HSE12 gives triclinic Se (P-1) (at 1 gigapascals) a calculated smallest direct gap of 2.020 eV and a median energy of the optical transitions of 4.175 eV. Experimentally, Se (P3221) at ambient pressure has a smallest direct gap of 1.95 eV (at an unstated temperature). OFR2 gives hexagonal GaBNAs (P-6m2) (at 1.5 gigapascals) a calculated smallest direct gap of 0.387 eV.